Radon (Rn) has no positive electron affinity: its atomic anion is unbound.

In the gas phase, thorium (Th) has an electron affinity of 0.61 eV as a free atom.

Uranium (U) has an electron affinity of 0.31 eV.